{"compound": "rhombohedral ZnCa₄O₅", "space_group": "R3̄m", "method": "a hybrid's calculation of manganese's light (HSE06 ΔSCF on r2SCAN+U's structure, scaled to measurement)", "luminescence energy of divalent manganese [eV]": 1.687}